{"formula": "CrMn5O12", "sg": "C2/m", "case": "at 300 K", "xc": "r²SCAN+U+rVV10", "median free path (heat carriers) [nm]": 61, "median speed (heat carriers) [km/s]": 5.2, "median lifetime (heat carriers) [ps]": 10}
{"formula": "monoclinic β-MoO3", "xc": "hybrid DFT (HSE06)", "calculated band gap [eV]": 3.0, "experimental value": "MoO3 (orthorhombic alpha-MoO3, Pnma): band gap = 3.2 eV"}
{"formula": "PbTl2Br4", "sg": "C2/m", "case": "-2.4% uniaxial strain along [100]", "xc": "DFT-PBEsol", "volume [Å³/atom]": 34}
{"formula": "SrCaPt10", "sg": "Pmmm", "xc": "DFT (r2SCAN)", "elastic constant (C44) [GPa]": 67.2, "elastic constant (C55) [GPa]": 74.0, "elastic constant (C66) [GPa]": 75.5}
{"formula": "diamond cubic Si", "case": "single vacancy paired with a Li interstitial defect", "xc": "hybrid DFT (HSE06)", "remark": "the atom fills the vacancy; shallow levels aren't counted", "lowest stable charge [e]": -2}
{"formula": "InCuLa2S5", "sg": "Pnma", "xc": "DFT (r2SCAN)", "quadrupole coupling size (In) [MHz]": 75.0, "highest NQR line (In) [MHz]": 12.4}
{"formula": "Zn3HgTe4", "sg": "R3m", "xc": "DFT (LDA)", "formation energy [eV/atom]": -0.3}
{"formula": "RuSi4P4", "sg": "P1", "case": "holes", "xc": "r²SCAN with spin–orbit coupling", "Seebeck coefficient at 900 K (doping 1e+18 per cm³) [μV/K]": 760, "Seebeck coefficient at 900 K (doping 1e+19 per cm³) [μV/K]": 562, "Seebeck coefficient at 900 K (doping 1e+20 per cm³) [μV/K]": 367, "Seebeck coefficient at 900 K (doping 1e+21 per cm³) [μV/K]": 189}
{"formula": "C34H28CaN2O8P2", "sg": "C2", "xc": "r²SCAN+rVV10", "elastic constant (C44) [GPa]": 6.3, "elastic constant (C55) [GPa]": 9.7, "elastic constant (C66) [GPa]": 5.8, "elastic constant (C15) [GPa]": -1.3, "elastic constant (C25) [GPa]": 3.7, "elastic constant (C35) [GPa]": -14.3}
{"formula": "LaSiBi", "sg": "Cmcm", "xc": "r²SCAN+rVV10", "interband ε2 (3 eV)": 13, "interband ε2 (5 eV)": 9.1}
{"formula": "hauerite (MnS2)", "sg": "Pa-3", "xc": "r²SCAN+rVV10", "formation energy [eV/atom]": -0.7, "experimental value": "formation enthalpy = -223.8 kJ/mol (hauserite, 298.15 K)"}
{"formula": "AlGeP", "sg": "P3m1", "xc": "DFT (r2SCAN)", "vibrational free energy (50 K) [meV/atom]": 49, "vibrational free energy (100 K) [meV/atom]": 47, "vibrational free energy (200 K) [meV/atom]": 36, "vibrational free energy (298 K) [meV/atom]": 15, "vibrational free energy (600 K) [meV/atom]": -88, "vibrational free energy (1000 K) [meV/atom]": -281}
{"formula": "Cs4GeP4S12", "sg": "C2/c", "xc": "r²SCAN+rVV10", "shear modulus [GPa]": 5.8, "Young's modulus [GPa]": 15.2, "Poisson ratio": 0.30, "density [g/cm³]": 3.01, "hydrostatic bulk modulus [GPa]": 12.6, "universal anisotropy index": 1.4, "experimental value": "Cs4GeP4S12 (monoclinic): density = 2.969 g/cm³ (calculated from X-ray cell)"}
{"formula": "AuRu2Y3", "sg": "P4/mmm", "xc": "DFT (r2SCAN)", "unscreened plasma energy of free electrons [eV]": 4.73, "least unscreened plasma energy over polarisations [eV]": 3.85, "lowest plasmon [eV]": 11.66, "plasmonic quality −ε1/ε2 at 633 nm": 0.10, "sunlight absorbed by an opaque piece [%]": 40, "daylight through a 10 nm film [%]": 32}
{"formula": "(ZrO2)0.679(Ta2O5)0.191(Nb2O5)0.043(TiO2)0.086 glass", "xc": "r²SCAN+rVV10", "remark": "a learned potential made the glass", "harmonic heat capacity (500 K) [J/(g K)]": 0.466, "harmonic heat capacity (600 K) [J/(g K)]": 0.482}
{"formula": "C8H8ClNO6", "sg": "P-1", "xc": "r²SCAN+rVV10", "distance to the next valence band [eV]": 0.09}
{"formula": "Na5CoO2(CO3)", "sg": "P2", "xc": "r²SCAN+U", "distance to the next valence band of its spin [eV]": 0.00}
{"formula": "Ga12IrLa4", "sg": "Im-3m", "xc": "DFT (r2SCAN)", "interband ε2 (3 eV)": 14, "interband ε2 (5 eV)": 9.3}
{"formula": "Li2NaSb", "sg": "Amm2", "xc": "hybrid DFT (HSE06)", "volume [Å³/atom]": 30}
{"formula": "Al2Mg", "sg": "P63/mmc", "xc": "DFT (r2SCAN)", "absorption of a small sphere in water (400 to 700 nm) [μm²/μm³]": 5.0, "absorption of a small sphere in water (700 to 1350 nm) [μm²/μm³]": 1.3}
{"formula": "Zn3Ta2Ge", "sg": "P63/mmc", "xc": "DFT (r2SCAN)", "unscreened plasma energy of free electrons [eV]": 3.47, "least unscreened plasma energy over polarisations [eV]": 3.04, "lowest plasmon [eV]": 17.47, "sunlight absorbed by an opaque piece [%]": 44, "daylight through a 10 nm film [%]": 20, "width of hyperbolic range [eV]": 0.00}
{"formula": "chalcopyrite GaAgSe2", "xc": "r²SCAN+rVV10", "shear modulus [GPa]": 14.8, "Young's modulus [GPa]": 41.2, "Poisson ratio": 0.39, "density [g/cm³]": 5.69, "hydrostatic bulk modulus [GPa]": 59.9, "universal anisotropy index": 0.61, "experimental value": "density = 5.7 g/cm³ (chalcopyrite, 298 K), bulk modulus = 54.8 GPa (chalcopyrite)"}
{"formula": "PtNiY2C", "sg": "P4/mmm", "xc": "DFT (r2SCAN)", "states at the Fermi level [per eV per atom]": 0.46}
{"formula": "Y2CaS4", "sg": "Pnma", "case": "La-on-Ca substitution, in the growth that favours it most", "xc": "r²SCAN with HSE06 band edges", "remark": "further charges may be stable", "formation energy with Fermi level in mid gap [eV]": -1.16}
{"formula": "Na3LiBe2H8", "sg": "P-3m1", "xc": "DFT (r2SCAN)", "energy above hull [meV/atom]": 8, "cohesive energy [eV/atom]": 2.54, "density [g/cm³]": 1.24}
{"formula": "InGa2N3", "sg": "Cc", "case": "at 300 K", "xc": "DFT (r2SCAN)", "frequency below which heat is carried (50%) [cm-1]": 78, "frequency below which heat is carried (90%) [cm-1]": 198}
{"formula": "Mg6InGa3", "sg": "P21/m", "xc": "DFT (r2SCAN)", "states at the Fermi level per eV per atom of its element (In 5s)": 0.081, "states at the Fermi level per eV per atom of its element (In 5p)": 0.54, "states at the Fermi level per eV per atom of its element (Ga 4s)": 0.086, "states at the Fermi level per eV per atom of its element (Ga 4p)": 0.45}
{"formula": "ZrRb2Cl4F2", "sg": "C2/m", "xc": "r²SCAN+rVV10", "field gradient Vzz (Rb) [×10²¹ V/m²]": 2.60, "field gradient's asymmetry (Rb)": 0.73, "quadrupole coupling size (Rb) [MHz]": 8.39, "highest NQR line (Rb) [MHz]": 4.55, "field gradient Vzz (Zr) [×10²¹ V/m²]": -16.7, "field gradient's asymmetry (Zr)": 0.04}
{"formula": "TiO2-II", "sg": "Pbcn", "xc": "HSE06+D3", "calculated band gap [eV]": 4.3, "experimental value": "TiO2 (Pbcn): band gap = 3.18 eV (powder, nanostructure, valence-loss EELS and UV-VIS diffuse reflectance)"}
{"formula": "In3CuNi2", "sg": "P-3m1", "xc": "PET-OMat-S (machine-learned potential)", "elastic constant C44 [GPa]": 26.50, "Poisson's ratio (Hill average)": 0.373, "longitudinal speed of sound in a polycrystal [km/s]": 3.920, "transverse speed of sound in a polycrystal [km/s]": 1.765, "elastic Debye temperature [K]": 235.2}
{"formula": "FeAgGe2O6", "sg": "C2/c", "xc": "r²SCAN+U", "electron density of states mass [m_e]": 14, "effective density of conduction states at 300 K [per cm³]": 1.3e+21, "distance to the next conduction band of its spin [eV]": 0.00, "hole mass [m_e]": 10, "hole density of states mass [m_e]": 11, "effective density of valence states at 300 K [per cm³]": 9.2e+20}
{"formula": "PuCrTlO6", "sg": "P-31c", "xc": "r²SCAN+U", "energy above hull [meV/atom]": 176, "density [g/cm³]": 8.62}